First-principles data

DFT (PBE) gives TiCoCu$_2$ [P4mm] a calculated band-gap energy of 0.00 eV.

PET-OMAD-S (machine-learned potential) gives MgZnO$_2$ [Cm] a bulk modulus K of 129 GPa.

DFT (PBEsol) predicts that B3 beryllium selenide (at 6 GPa) has a directionally averaged lattice thermal conductivity κ$_L$ at 300 K of 128.8 W/mK and a lattice thermal conductivity (κ$_{xx}$ + κ$_{yy}$ + κ$_{zz}$)/3 at 300 K with one isotope per element of 286.4 W/mK.

DFT (r2SCAN) gives NaTlS2O6 [R3m] a heat of formation of -1.49 eV/atom.

DFT-LDA predicts that Ba2TiSnO6 [P4/mmm] (+1.5% uniaxial strain along [100]) has a strain energy E$_s$ of 2.406 meV atom⁻¹ and a σ$_{uniaxial}$ (tensile > 0) of 3.864 GPa.

hybrid DFT (HSE06) gives Cs$_2$Te$_2$S [P2$_1$] a calculated minimum direct energy gap of 1.57 eV.

DFT (PBE) gives RbNaSe [Cmcm] (remark: doubtful) a hole conductivity effective mass (directional harmonic mean) of 0.793 mₑ.

DFT (PBEsol) predicts that CdZnTe$_2$ [P3m1] (remark: doubtful) has an ε(0) of 11.6.

anisotropic Eliashberg theory in PBEsol predicts that Ni$_2$In$_3$ [P-3m1] has an anisotropic Eliashberg T$_c$ of 0.0 K.

DFT (PBE) predicts that CrCoPt$_2$ [P4/mmm] has a V/N of 13.8 A^3/atom. Experiment gives it a volume of 13.66 Å³/atom (diffraction).

DFT (r2SCAN) gives LaPtGe [P-62m] a calculated band-gap energy of 0.00 eV. When LaPtGe (I41md) is measured, the band gap is 0 eV (a metal, no gap).

DFT (r2SCAN) predicts that L12 scandium trialuminide (at the lattice parameters of ScGa$_3$) has a bulk resistivity at room temperature of 6.1 micro-ohm cm.

DFT (r2SCAN) gives YAlSi [P63/mmc] a net magnetic moment μ of 0.00 μ_B/atom.

DFT (PBEsol) predicts that Sn$_2$ZnO$_3$ [C2/m] (under biaxial strain of +1% in the (001) plane) has a strain energy E$_s$ of 1.448 meV atom⁻¹ and a ⟨σ$_∥$⟩ (tension positive) of 1.641 GPa.

DFT (r2SCAN) predicts that ZrGa$_3$ [P6$_3$/mmc] has a D$_{calc}$ of 7.14 g/cc, a cohesive energy of 3.96 eV/atom and a density of states at the Fermi level of 0.34 per eV per atom.

DFT (PBE) predicts that Lu [P63/mmc] (at 1 GPa) has a density of electronic states g(E) within roughly 0.2 eV on either side of the Fermi level of 1.673 states/eV per atom and a Fermi velocity averaged over the Fermi surface of 3.107 10⁵ m/s.